Simulation summary

Measurements on CaMg2Bi2 (P-3m1) find a thermal conductivity of 2.91 W/(m K) (polycrystal, 295 K, less the electrons' part, measured total less Wiedemann-Franz electronic part).
Q: What does Boltzmann equation in PET-MAD, on a structure that the potential relaxed and DFT didn't give for trigonal CaMg₂Bi₂ in P3̄m1, no. 164 (temperature: 300, grain: 50)?
A: The average κL at 300 K (MLIP, BTE) is 3.98 W/(m K), the MLIP-BTE lattice thermal conductivity κL in the best-conducting direction at 300 K is 4.02 W/(m K), the lattice thermal conductivity along the least conductive direction at 300 K (BTE, machine-learned potential) is 3.96 W/(m K), the anisotropy factor κ_lat(max)/κ_lat(min) at T = 300 K from the BTE with MLIP force constants is 1.02, the κL,avg (300 K, isotopically pure, BTE, MLIP) is 4.01 W/(m K) and the phonon ⟨Γ/ω⟩ at 300 K (MLIP, BTE) is 1.70 %.

Q: What does Boltzmann equation in PET-MAD, on a structure that the potential relaxed and DFT didn't give for orthorhombic Ba₃AlP₃ in Cmce, no. 64 (temperature: 300)?
A: The average κL at 300 K (MLIP, BTE) is 1.60 W/(m K), the MLIP-BTE lattice thermal conductivity κL in the best-conducting direction at 300 K is 1.67 W/(m K), the lattice thermal conductivity along the least conductive direction at 300 K (BTE, machine-learned potential) is 1.52 W/(m K), the anisotropy factor κ_lat(max)/κ_lat(min) at T = 300 K from the BTE with MLIP force constants is 1.10, the κL,avg (300 K, isotopically pure, BTE, MLIP) is 1.60 W/(m K) and the phonon ⟨Γ/ω⟩ at 300 K (MLIP, BTE) is 2.58 %.

Q: What does Boltzmann equation in PET-MAD, on a structure that the potential relaxed and DFT didn't give for monoclinic Cu₃TaTeSe₂S in Cm, no. 8 (temperature: 300)?
A: The average κL at 300 K (MLIP, BTE) is 4.28 W/(m K), the MLIP-BTE lattice thermal conductivity κL in the best-conducting direction at 300 K is 4.44 W/(m K), the lattice thermal conductivity along the least conductive direction at 300 K (BTE, machine-learned potential) is 4.04 W/(m K), the anisotropy factor κ_lat(max)/κ_lat(min) at T = 300 K from the BTE with MLIP force constants is 1.10, the κL,avg (300 K, isotopically pure, BTE, MLIP) is 4.31 W/(m K) and the phonon ⟨Γ/ω⟩ at 300 K (MLIP, BTE) is 2.31 %.